Simulation summary

HfZrSi2 (hafnium zirconium silicide) (space group Pmn21, orthorhombic) by r²SCAN => permittivity at 633 nm (ε1) 0.74, permittivity at 633 nm (ε2) 19
AlPt2PdZr3Mg2 (space group Amm2, orthorhombic) by r²SCAN => plasma frequency 3.43 eV, rms Fermi velocity 3.94 ×10⁵ m/s, resistivity times mean free path 17.3 ×10⁻¹⁶ Ω m², lowest plasma frequency 2.39 eV, highest plasma frequency 4.87 eV, resistivity times mean free path along best axis 9.28 ×10⁻¹⁶ Ω m²
europium diselenide (space group I4/mcm, tetragonal) by BLYP => lattice constant a 6.531 Å, lattice constant c 7.938 Å; vs measured: a = 6.396, c = 7.859 Å (tetragonal, single crystal, 273 K, single-crystal X-ray diffraction)
CoMn2O4 (space group I41/amd) by r²SCAN => density 5.18 g/cm³, energy above competing phases -5 meV/atom, cohesive energy 5.07 eV/atom
CdPt5P (cadmium platinum phosphide) (space group P4/mmm, tetragonal), with the lattice vectors of MgPt5P by r²SCAN => lowest optical phonon at the zone centre (negative if imaginary) 64.88 cm⁻¹
AuAsO4 (space group C2/c) by r²SCAN => formation energy -0.81 eV per atom
AuLaBaTe2Se (space group Cmcm, orthorhombic) by r²SCAN + spin-orbit coupling (remark: The undoped crystal's own electrons and holes change the coefficient by 10 μV/K or more up to 10¹⁸ per cm³ at 900 K, and the second set's often at heavier doping and lower temperature too. Those values hang on the gap, and on giving electrons and holes the same relaxation time. r2SCAN usually makes a gap too narrow. HSE06 gives these bands a gap of 1.31 eV) => undoped Seebeck coefficient (a, 900 K) -114 μV/K, undoped Seebeck coefficient (b, 600 K) 131 μV/K, undoped Seebeck coefficient (b, 900 K) 127 μV/K, undoped Seebeck coefficient (c, 600 K) -240 μV/K, undoped Seebeck coefficient (c, 900 K) -191 μV/K
intermetallic TiNb5Ir2 (space group P-4m2, tetragonal), (001) facet, terminated by half a layer of Ti, with Nb2Ir beneath by r²SCAN => outer atoms move out from slab middle (Ti) -0.15 Å
intermetallic Co9AuSn2 (space group P-3m1, trigonal) by r²SCAN (remark: doubtful: it includes the strain energy of another functional's geometry) => formation energy 0.17 eV per atom
Ru3Rh2Pt (space group P3m1) by GGA-PBEsol => bulk modulus 316 GPa
CuLu2RbSeS3 (space group Cmcm, orthorhombic) by r²SCAN => quadrupole coupling size (Lu) 335 MHz, highest NQR line (Lu) 71.3 MHz, field gradient Vzz (Cu) -2.31 ×10²¹ V/m², field gradient's asymmetry (Cu) 0.69, quadrupole coupling size (Cu) 12.3 MHz, highest NQR line (Cu) 6.61 MHz
NaV5Br12 (sodium vanadium bromide) (space group P1, triclinic) by r²SCAN+U+rVV10 => energy above hull 8 meV/atom, density 4.36 g/cm³
RbBaBO3 (space group C2/m) by r²SCAN+D3(BJ) => lowest optical phonon at the zone centre (negative if imaginary) -67.11 cm⁻¹, mean electronic relative permittivity 3.028, long-wavelength refractive index (mean over directions) 1.740
Zr4Zn2N (space group Fd-3m), neutral Zr vacancy, site 16c at 0 0 0, Zr-rich by r²SCAN => formation energy 1.52 eV
AgCuGeSe3 (space group Cc), electrons by r²SCAN + spin-orbit coupling (remark: The undoped crystal's own electrons and holes change the coefficient by 10 μV/K or more up to 10¹⁸ per cm³ at 300 K, up to 10¹⁹ at 600 K and up to 10²⁰ at 900 K, and the second set's often at heavier doping and lower temperature too. Those values hang on the gap, and on giving electrons and holes the same relaxation time. r2SCAN usually makes a gap too narrow. HSE06 gives these bands a gap of 0.41 eV) => highest power factor over relaxation time (with a coefficient of at least 100 microvolt per K, 300 K) 1.1 ×10¹⁰ W/(m K² s), highest power factor over relaxation time (with a coefficient of at least 100 microvolt per K, 600 K) 14 ×10¹⁰ W/(m K² s)
intermetallic Mg5Ag4Sn (space group P4/mmm, tetragonal) by r²SCAN => formation energy -0.18 eV per atom
intermetallic Ni4Pt (space group I4/m, tetragonal) by r²SCAN => states at the Fermi level 1.11 per eV per atom
LaTlGeSe4 (space group Pbca, orthorhombic), zirconium on the lanthanum site by HSE06 => transition level above valence band (+1/0) 1.52 eV, transition level below conduction band (+1/0) 0.47 eV, transition level above valence band (0/-1) 1.66 eV, transition level below conduction band (0/-1) 0.33 eV
Ba2ScAlSe5 (barium scandium aluminum selenide) (space group Cmc21, orthorhombic), temp. 300 K by r²SCAN+rVV10 => lattice thermal conductivity within one 100 nm grain (a) 2.7 W/(m K), lattice thermal conductivity within one 100 nm grain (b) 0.65 W/(m K), lattice thermal conductivity within one 100 nm grain (c) 0.96 W/(m K)
CaBi2F12 (calcium bismuth fluoride) (space group P-1, triclinic) by r²SCAN+rVV10 => bulk modulus 20 GPa
intermetallic Mg2Ag2Al (space group C2/c, monoclinic) by r²SCAN => mean Bader charge (Mg) 1.54 e, mean Bader charge (Ag) -1.40 e, mean Bader charge (Al) -0.28 e
Mn2Si(P2O7)2 (space group C2/c) by r²SCAN+U => electron mass (at 10° from c) 0.50 m_e, electron mass (at 10° from the normal to the bc plane) 0.51 m_e, electron mass (along b) 0.53 m_e
Sc4Mo4Sn3Ge (space group I4mm), on the lattice of Sc4Nb4Sn3Ge by GGA-PBEsol => density of states within about 0.4 eV of the Fermi level 0.867 states/eV per atom
Ga16PdSr7Te16Se16 (space group P2, monoclinic) by HSEsol => computed band gap 1.46 eV
YbPd2Ge2 (space group I4/mmm) by r²SCAN => mean Bader basin volume (Yb) 16.5 Å³, mean Bader basin volume (Pd) 19.4 Å³, mean Bader basin volume (Ge) 18.2 Å³
intermetallic TiNi2Pt (space group Cmcm, orthorhombic) by r²SCAN => volume 12.7 Å³ per atom
Y6SiP2S3 (space group C2/m, monoclinic) by r²SCAN => interband ε2 (0.5 eV) 2.9, interband ε2 (0.75 eV) 1.6, interband ε2 (1 eV) 2.1, interband ε2 (1.25 eV) 2.3, interband ε2 (1.5 eV) 3.2, interband ε2 (2 eV) 5.8
Pb3O4 (space group P42/mbc) by r²SCAN + spin-orbit coupling => undoped Seebeck coefficient (900 K) -576 μV/K
Ti2MoRu (space group Fm-3m) by GGA-PBEsol => volume 14.6 Å³ per atom
intermetallic Fe5Rh3 (space group Cmmm, orthorhombic) by r²SCAN => log moment slope with log volume 0.30, hydrostatic bulk modulus 209 GPa
Cd2Zn4Te5Se (space group Cm, monoclinic) by GGA-PBEsol => hole mass (harmonic mean over directions) 0.183 m_e, shear modulus (Hill average) 19.93 GPa, Young's modulus (Hill average) 52.55 GPa, highest zone-centre vibration of the computed cell 189.9 cm⁻¹, energy of mixing from Cd6Te5Se and Zn6Te5Se in the Cm structure 10.69 meV/atom, Poisson's ratio (Hill average) 0.318
NSe2 (space group P1, triclinic) by r²SCAN+rVV10 => elastic constant (C24) 0.4 GPa, elastic constant (C25) -1.2 GPa, elastic constant (C26) -0.2 GPa, elastic constant (C34) 0.1 GPa, elastic constant (C35) 0.6 GPa, elastic constant (C36) -0.5 GPa